formula	space group	system	measured	theory	remark	result
Fr5NaBr6	C2/m	-	-	r2SCAN+rVV10	-	cell volume per atom 45 A^3/atom
Al (001) deposited on MgSiN$_2$ (100)	-	-	-	r2SCAN+rVV10 with HSE06 band edges	-	n-type Schottky barrier 2.59 eV
a-Sn$_{0.7}$Zn$_{0.3}$O$_x$	-	-	-	r2SCAN+rVV10	a learned potential made the glass	electronic contribution to the dielectric constant 4.28; static relative permittivity 14.1
V$_2$Pt$_3$Zn	P4/mmm, #123	-	-	PET-OMAD-S (machine-learned potential)	-	C$_{44}$ 121.3 GPa; Voigt-Reuss-Hill Poisson ratio ν$_{VRH}$ 0.286; longitudinal wave velocity of the polycrystalline aggregate 5.010 km/s; shear sound speed (polycrystalline) 2.745 km/s; Θ$_D$ (elastic) 379.5 K
ZrSnS$_3$	Pnma, #62	-	band gap 1.16 eV (powder, optical measurement)	HSE06+D3	-	computed energy band gap 1.3 eV
spinel CdGa2O4	Fd-3m	at 4 GPa	CdGa2O4 (Fd-3m) at ambient pressure: band gap 3.5 eV (powder, diffuse reflectance)	evGW@r2SCAN	-	computed energy band gap 4.1 eV
HfZrC2	P4/mmm	-	-	r2SCAN	-	density of states at the Fermi level with spin-orbit coupling 0.13 per eV per atom; cohesion energy calculated with SO coupling 7.75 eV atom⁻¹
phosphophyllite (Zn$_2$Fe(PO$_4$)$_2$·4H$_2$O)	-	-	-	r2SCAN+U	-	VB1–VB2 splitting in the spin channel of the VBM 0.00 eV; absolute VBM↑–VBM↓ separation 1.30 eV
La$_2$AgIn$_8$	P4/mmm, #123	-	-	r2SCAN	-	free-carrier plasma frequency 4.51 eV; rms band velocity at the Fermi level 7.16 ×10⁵ m/s; electrical resistivity times electron MFP 18.4 ×10⁻¹⁶ Ω m²; min. plasma freq. 3.58 eV; largest intraband plasma frequency 4.91 eV; figure of merit ρλ along the optimal transport axis 16.0 ×10⁻¹⁶ Ω m²
Ca$_2$Mg$_3$H$_{10}$	C2/m, #12	-	-	r2SCAN	-	computed E$_g$ (direct) 3.22 eV
CaVAs$_2$O$_8$	C2/m, #12	(100) surface, 8.0 Å thick layer	-	PBEsol	-	net magnetization 0.1 μ_B/atom
ordered Rb$_{0.5}$Li$_{0.5}$Br	Cmcm, #63	(130) surface, Li termination above Rb, from the bulk band edges	-	r2SCAN+rVV10	-	surface ionization potential (IP) 6.1 eV
Mn11Si5	Amm2	-	-	r2SCAN	-	maximum local moment m$_{max}$ 3.50 μ_B; magnetization 1.38 T; magnitude of the spin polarisation P at the Fermi energy 19 %; lowest energy among non-FM spin configurations, referenced to FM -79.2 meV per magnetic atom
amorphous W$_{0.54}$Ta$_{0.38}$Ir$_{0.08}$ alloy	-	-	-	r2SCAN	a learned potential made the glass	ρ 17.798 g/cm³; mean coordination number 12.813; bond length (mean) 2.925 Å; formation energy E$_f$ 0.164 eV atom⁻¹
GaTi$_2$S$_4$	Fd$\bar{3}$m, #227	-	-	r2SCAN	-	density of states at the Fermi level 0.14 per eV per atom
ScZrCo$_2$Si$_2$	P2$_1$/m, #11	-	-	r2SCAN	-	rigidity modulus 92 GPa; Young's modulus of elasticity 229 GPa
Ge$_2$AsS$_2$	C2/m, #12	-	-	r2SCAN + spin-orbit coupling	The undoped crystal's own electrons and holes change the coefficient by 10 μV/K or more up to 10²¹ per cm³ at 300 K, up to 10²¹ at 600 K and up to 10²¹ at 900 K, and the second set's often at heavier doping and lower temperature too. Those values hang on the overlap, and on giving electrons and holes the same relaxation time. r2SCAN can close a real gap. HSE06 gives these bands no gap	Seebeck coefficient α without doping (third most conductive axis, T = 600 K) 9 μV K⁻¹; Seebeck coefficient α without doping (third most conductive axis, T = 900 K) 16 μV K⁻¹
hafnium carbodiimide (Hf(CN$_2$)$_2$)	Pbcn, #60	start: r²SCAN	-	G0W0@r2SCAN	-	smallest direct quasiparticle gap from G0W0 on top of r2SCAN 4.92 eV; minimum direct gap minus fundamental gap from G0W0 on top of r2SCAN 0.03 eV
Dy$_3$Ni$_3$Cu	Cmcm, #63	-	-	r2SCAN	-	cell volume per atom 18 A^3/atom
silicon carbide (SiC)	P3m1, #156	under biaxial strain of +1.5% in the (11$\bar{2}$0) plane	unstrained SiC (cubic, F-43m): smallest direct gap 6.0 eV (300 K)	HSEsol	-	computed lowest direct band-gap energy E$_{dir}$ 3.707 eV; E(ε) − E(0) 8.368 meV atom⁻¹; avg. in-plane stress (+ = tension) 8.595 GPa
YFeAl$_2$	Cmcm, #63	-	-	r2SCAN	-	average Bader charge of Y 1.56 e; average Bader charge of Fe -2.38 e; average Bader charge of Al 0.41 e
SrCuAsF	P4/nmm	-	-	SevenNet-0 (machine-learned potential)	-	C$_{44}$ 23.85 GPa; Voigt-Reuss-Hill Poisson ratio ν$_{VRH}$ 0.329; longitudinal wave velocity of the polycrystalline aggregate 3.945 km/s; shear sound speed (polycrystalline) 1.990 km/s; Θ$_D$ (elastic) 250.7 K
Ba2H3Br	P-3m1	-	-	r2SCAN	-	sum of the 0 K compliance matrix elements S$_{11}$ and S$_{12}$ 14.3 1/TPa; S$_{13}$ at 0 K -4.55 1/TPa; S$_{33}$ at 0 K 23.7 1/TPa
C$_{18}$H$_{18}$O$_4$S$_2$	C2, #5	-	-	r2SCAN+rVV10	-	computed energy band gap 2.7 eV
Sc$_{11}$ZrO$_{16}$	I4/mmm, #139	-	-	r2SCAN, for the best-conducting or the mean polarisation	-	energy of the first plasmon for the polarisation of highest conductivity or averaged over polarisations 2.22 eV
K$_2$TlLaBr$_6$	R3, #146	-	-	r2SCAN+rVV10	-	energy separation ΔE to the next valence band 0.69 eV
Ni3InN	Pm-3m	-	-	HSE06	-	heat of formation -0.2 eV atom⁻¹
Y3Sb	P42/n	-	-	r2SCAN	-	heat of formation -0.7 eV atom⁻¹
MgGe2O5	P-1	(001) surface, ending in half a plane of Ge over O, from the bulk band edges	-	HSE06	-	conduction band minimum below the vacuum level 3.7 eV
TlUH2Cl8	P-1	-	-	r2SCAN+rVV10	-	avg. Bader vol. (Tl) 33.3 Å3; avg. Bader vol. (U) 17.2 Å3; avg. Bader vol. (H) 4.1 Å3; avg. Bader vol. (Cl) 32.4 Å3
Ni6Ge2B	P-62m	-	-	r2SCAN	-	average interband ε₂ between 800 and 2500 nm 25
La$_2$H$_2$I$_3$Cl	P3m1, #156	-	-	r2SCAN+rVV10	-	electron effective mass m$_n$* (density of states) 2.0 m₀; conduction-band effective DOS at room temperature 7.1e+19 cm⁻³; splitting between the lowest and second-lowest conduction bands 0.14 eV; hole effective mass 2.3 m₀; effective hole mass for density of states calculations 5.3 m₀; effective density of states in the valence band at room temperature 3.1e+20 cm⁻³